| Formula | Symmetry | Case | experiment | Functional | Remark | Result |
|---|---|---|---|---|---|---|
| chalcopyrite SnBeP2 | - | - | - | r2SCAN meta-GGA | - | Fröhlich polaron constant α of conduction electrons 0.211; electron-polaron binding energy Eb 8.7 meV; effective mass of the electron polaron 0.37 m_0; αh 0.192; polaron binding energy for holes 8.1 meV; m_pol (holes) 0.33 m_0 |
| rocksalt cadmium sulphide | Fm-3m, cubic | under biaxial strain of -0.5% in the (110) plane | - | DFT-LDA | - | frequency of the lowest Γ-point optical mode (negative values denote imaginary frequencies) 144.1 1/cm |
| NiRh2LaB | P2/m, monoclinic | - | - | WC | - | density of states within about 0.4 eV of the Fermi energy 0.240 states/eV per atom |
| amorphous Te64Ga30Sn6 | - | - | - | r²SCAN with HSE06's shift | a learned potential made the glass | index of refraction (n) for 1550 nm light 3.857 |
| In2Au4SbBi | Fmmm, orthorhombic | - | - | DFT (PBEsol) | - | bulk elastic modulus 82 GPa |
| KH4F5 | I41/a, tetragonal | - | - | r2SCAN meta-GGA | - | B/G 2.12; longitudinal sound velocity vL 3.55 km s⁻¹; shear wave velocity 1.91 km s⁻¹; mean sound speed 2.14 km s⁻¹; Debye characteristic temperature 275 K; minimum lattice contribution to the thermal conductivity 0.77 W/m·K |
| pyrite-type titanium dioxide | Pa-3, cubic | - | TiO2 (P42/mnm): volume 10.40 Å³/atom (diffraction) | DFT (PBEsol) | - | average volume per atom 9.5 A^3/atom |
| Zr3Sr2O8 | C2/m, monoclinic | O self-interstitial | - | r²SCAN with HSE06 band edges | further charges may be stable | triple donor level (3+/2+) below Ec 5.16 eV; double donor level (2+/1+) above Ev 0.80 eV; double donor level (2+/1+) below Ec 4.70 eV; donor level (1+/0) above Ev 1.01 eV; donor level (1+/0) below Ec 4.50 eV |
| ZnCa2N2 | C2/m, monoclinic | - | - | r2SCAN meta-GGA | - | stiffness coefficient c11 111 GPa; stiffness coefficient c12 48.5 GPa; stiffness coefficient c13 11.4 GPa; stiffness coefficient c22 174 GPa; stiffness coefficient c23 58.8 GPa; stiffness coefficient c33 146 GPa |
| PbSn2GeSe2Te2 | Pm, monoclinic | under biaxial strain of -0.8% in the (001) plane | - | rVV10 | without LO-TO splitting | top zone-centre optical mode 173 1/cm |
| MoRu2TiN4 | P-3m1, trigonal | - | - | DFT (PBEsol) | - | average volume per atom 9.7 A^3/atom |
| Zn3TeSe2 | Cc | - | - | r2SCAN meta-GGA | - | lattice thermal conductivity κa at room temperature from r2SCAN BTE calculations 11.31 W/m·K; phonon thermal conductivity along b at room temperature from r²SCAN Boltzmann transport calculations 10.04 W/m·K; c-axis phonon thermal conductivity κph at room temperature (Boltzmann transport equation, r²SCAN meta-GGA) 11.28 W/m·K; MFP below which phonons contribute 50% of κ_lat at room temperature (r²SCAN, BTE) 134.2 nm; isotope-pure κph at room temperature, averaged over directions (BTE, r2SCAN) 11.21 W/m·K; r2SCAN four-phonon scattering fraction for heat-carrying modes at room temperature 14.4 % |
| TaC2H6SeCl5 | Cmc21, orthorhombic | - | - | r²SCAN + spin-orbit coupling | - | energy separation of the spin-split valence bands 9 meV; VB spin-splitting coefficient α 0.11 eV Å; CB spin splitting 13 meV; coefficient α of the linear-in-k spin splitting in the conduction band 0.05 eV Å |
| MnBa2O3F | P4/nmm, tetragonal | - | - | r²SCAN+U | - | rms vibrational amplitude of barium along a single axis at T = 0 K 0.036 Å; rms vibrational amplitude of manganese along a single axis at T = 0 K 0.038 Å; rms vibrational amplitude of oxygen along a single axis at T = 0 K 0.061 Å; rms vibrational amplitude of fluorine along a single axis at T = 0 K 0.074 Å |
| Ba2PI | R-3m | - | - | r²SCAN+rVV10 | - | electron density-of-states effective mass 1.1 m_0; effective density of states in the conduction band at room temperature 3e+19 cm⁻³; splitting between the lowest and second-lowest conduction bands 1.86 eV; mh* 6.4 m_0; valence-band density-of-states effective mass 11 m_0; VB effective density of states at room temperature 9.2e+20 cm⁻³ |
| IrZr6C4 | Cmcm, orthorhombic | - | - | r2SCAN meta-GGA | - | 4d-projected local density of states at the Fermi level per eV per zirconium atom 0.31; 5d-projected local density of states at the Fermi level per eV per iridium atom 0.21; 2p-projected local density of states at the Fermi level per eV per carbon atom 0.070 |
| GaRhMnTi | I-4m2, tetragonal | - | - | r2SCAN meta-GGA | - | average spin moment per Mn atom including induced moments 4.03 μB |
| PdRb2F4 | P4/mmm, tetragonal | - | - | r2SCAN meta-GGA | - | effective mass of electrons 4.90 m_0 |
| GaIrEr | Pnma, orthorhombic | - | - | r2SCAN meta-GGA | - | width of the hyperbolic frequency range 0.00 eV; average interband contribution to Im(ε) in the 800–2500 nm range 40 |
| InCuSiS4 | I-4, tetragonal | substitutional P on the Si site, defect formation energy minimized over growth conditions | - | r²SCAN with HSE06 band edges | further charges may be stable | defect formation energy at mid-gap 0.67 eV |
| RhLa2P | Amm2, orthorhombic | - | - | r2SCAN meta-GGA | - | La 5d electron count per atom (filled states) 2.0; La 5d-band center vs. EF (occupied states) -2.28 eV; La 4f electron count per atom (filled states) 0.2; La 4f-band center vs. EF (occupied states) -1.64 eV; Rh 4d electron count per atom (filled states) 8.4; Rh 4d-band center vs. EF (occupied states) -2.04 eV |
| Ir5Sc3Si2 | P4/mbm, tetragonal | - | - | r2SCAN meta-GGA | - | Fermi-level density of states 0.24 per eV per atom |
| IrRhZr | P63/mmc, hexagonal | - | - | r2SCAN meta-GGA | - | average interband contribution to Im(ε) in the 800–2500 nm range 24 |
| Ni2Ba3O5 | Immm, orthorhombic | - | - | r²SCAN+U | - | density 6.44 g/cm^3; energy above the convex hull of competing phases 107 meV atom⁻¹ |